{"compound": "titanium silicocarbide MAX phase", "method": "r²SCAN", "largest phonon frequency in the Brillouin zone [cm-1]": 705, "centroid of the phonon DOS [cm-1]": 390, "Debye temperature θD from the average phonon frequency [K]": 749, "width of the widest forbidden frequency range between phonon bands [cm-1]": 122, "E_ZPE [meV atom⁻¹]": 72.6, "constant-volume specific heat (Cv, 298 K) [kJ/(kg K)]": 0.564, "measured": "Debye temperature 663 K (312 MAX phase, calorimetric)"}
{"compound": "Cr2Ag2SbS6", "space_group": "C2/m", "method": "r²SCAN", "largest phonon frequency in the Brillouin zone [cm-1]": 394, "maximum longitudinal phonon frequency at the Gamma point [cm-1]": 394, "centroid of the phonon DOS [cm-1]": 212, "Debye temperature θD from the average phonon frequency [K]": 407, "width of the widest forbidden frequency range between phonon bands [cm-1]": 0, "E_ZPE [meV atom⁻¹]": 39.5}
{"compound": "ZnNiP4O12", "space_group": "C2/c", "method": "r2SCAN+U", "largest phonon frequency in the Brillouin zone [cm-1]": 1378, "maximum longitudinal phonon frequency at the Gamma point [cm-1]": 1364, "centroid of the phonon DOS [cm-1]": 522, "Debye temperature θD from the average phonon frequency [K]": 1002, "width of the widest forbidden frequency range between phonon bands [cm-1]": 122, "E_ZPE [meV atom⁻¹]": 97.1}
{"compound": "ThTe3", "space_group": "P21/m", "method": "r2SCAN+rVV10", "largest phonon frequency in the Brillouin zone [cm-1]": 202, "maximum longitudinal phonon frequency at the Gamma point [cm-1]": 190, "centroid of the phonon DOS [cm-1]": 97, "Debye temperature θD from the average phonon frequency [K]": 187, "width of the widest forbidden frequency range between phonon bands [cm-1]": 34, "E_ZPE [meV atom⁻¹]": 18.1}
{"compound": "MgO", "space_group": "R-3m", "method": "r²SCAN", "largest phonon frequency in the Brillouin zone [cm-1]": 721, "maximum longitudinal phonon frequency at the Gamma point [cm-1]": 721, "centroid of the phonon DOS [cm-1]": 396, "Debye temperature θD from the average phonon frequency [K]": 759, "width of the widest forbidden frequency range between phonon bands [cm-1]": 0, "E_ZPE [meV atom⁻¹]": 73.6, "measured": "MgO (Fm-3m): Debye temperature 946 K (limit as T approaches 0 K); MgO (NaCl type, Fm-3m): zone-centre LO phonon 730 cm⁻¹ (infrared reflectivity oscillator fit)"}
{"compound": "distrontium cerium oxide", "space_group": "Pbam", "method": "r²SCAN", "largest phonon frequency in the Brillouin zone [cm-1]": 565, "centroid of the phonon DOS [cm-1]": 257, "Debye temperature θD from the average phonon frequency [K]": 493, "width of the widest forbidden frequency range between phonon bands [cm-1]": 0, "E_ZPE [meV atom⁻¹]": 47.8, "constant-volume specific heat (Cv, 298 K) [kJ/(kg K)]": 0.397}
{"compound": "BiCa2O4", "space_group": "Pbam", "method": "r²SCAN", "remark": "has imaginary modes; may be too low, without LO-TO splitting", "largest phonon frequency in the Brillouin zone [cm-1]": 508}
{"compound": "PtGeTe", "space_group": "P213", "method": "r²SCAN", "largest phonon frequency in the Brillouin zone [cm-1]": 229, "maximum longitudinal phonon frequency at the Gamma point [cm-1]": 226, "centroid of the phonon DOS [cm-1]": 154, "Debye temperature θD from the average phonon frequency [K]": 295, "width of the widest forbidden frequency range between phonon bands [cm-1]": 19, "E_ZPE [meV atom⁻¹]": 28.6}
{"compound": "Mg2CaAs2", "space_group": "P-3m1", "method": "r²SCAN", "largest phonon frequency in the Brillouin zone [cm-1]": 337, "maximum longitudinal phonon frequency at the Gamma point [cm-1]": 312, "centroid of the phonon DOS [cm-1]": 189, "Debye temperature θD from the average phonon frequency [K]": 362, "width of the widest forbidden frequency range between phonon bands [cm-1]": 0, "E_ZPE [meV atom⁻¹]": 35.1}
{"compound": "SnCaSr", "space_group": "Pnma", "method": "r²SCAN", "largest phonon frequency in the Brillouin zone [cm-1]": 196, "maximum longitudinal phonon frequency at the Gamma point [cm-1]": 192, "centroid of the phonon DOS [cm-1]": 113, "Debye temperature θD from the average phonon frequency [K]": 216, "width of the widest forbidden frequency range between phonon bands [cm-1]": 23, "E_ZPE [meV atom⁻¹]": 20.9}
{"compound": "PdY3", "space_group": "Pnma", "method": "r²SCAN", "largest phonon frequency in the Brillouin zone [cm-1]": 168, "centroid of the phonon DOS [cm-1]": 108, "Debye temperature θD from the average phonon frequency [K]": 208, "width of the widest forbidden frequency range between phonon bands [cm-1]": 0, "E_ZPE [meV atom⁻¹]": 20.1, "constant-volume specific heat (Cv, 298 K) [kJ/(kg K)]": 0.261, "measured": "Debye temperature 194 K (polycrystal, calorimetric, T³ term of low-temperature heat capacity)"}
{"compound": "GeSiSe3", "space_group": "P-31m", "method": "r2SCAN+rVV10", "largest phonon frequency in the Brillouin zone [cm-1]": 511, "centroid of the phonon DOS [cm-1]": 175, "Debye temperature θD from the average phonon frequency [K]": 336, "width of the widest forbidden frequency range between phonon bands [cm-1]": 108, "E_ZPE [meV atom⁻¹]": 32.6, "constant-volume specific heat (Cv, 298 K) [kJ/(kg K)]": 0.341}
{"compound": "Ga2InN3", "space_group": "Cc", "method": "r²SCAN", "largest phonon frequency in the Brillouin zone [cm-1]": 699, "maximum longitudinal phonon frequency at the Gamma point [cm-1]": 699, "centroid of the phonon DOS [cm-1]": 389, "Debye temperature θD from the average phonon frequency [K]": 746, "width of the widest forbidden frequency range between phonon bands [cm-1]": 191, "E_ZPE [meV atom⁻¹]": 72.3}
{"compound": "2H-niobium(IV) selenide", "space_group": "P63/mmc", "method": "r2SCAN+rVV10", "largest phonon frequency in the Brillouin zone [cm-1]": 302, "centroid of the phonon DOS [cm-1]": 177, "Debye temperature θD from the average phonon frequency [K]": 339, "width of the widest forbidden frequency range between phonon bands [cm-1]": 0, "E_ZPE [meV atom⁻¹]": 32.9, "constant-volume specific heat (Cv, 298 K) [kJ/(kg K)]": 0.279, "measured": "Debye temperature 210 K"}
{"compound": "AgLa3SiS7", "space_group": "P63", "method": "r²SCAN", "largest phonon frequency in the Brillouin zone [cm-1]": 561, "maximum longitudinal phonon frequency at the Gamma point [cm-1]": 561, "centroid of the phonon DOS [cm-1]": 205, "Debye temperature θD from the average phonon frequency [K]": 393, "width of the widest forbidden frequency range between phonon bands [cm-1]": 94, "E_ZPE [meV atom⁻¹]": 38.1}
{"compound": "ZnMo2O4", "space_group": "Fd-3m", "method": "r2SCAN+U", "largest phonon frequency in the Brillouin zone [cm-1]": 650, "maximum longitudinal phonon frequency at the Gamma point [cm-1]": 632, "centroid of the phonon DOS [cm-1]": 351, "Debye temperature θD from the average phonon frequency [K]": 674, "width of the widest forbidden frequency range between phonon bands [cm-1]": 101, "E_ZPE [meV atom⁻¹]": 65.3}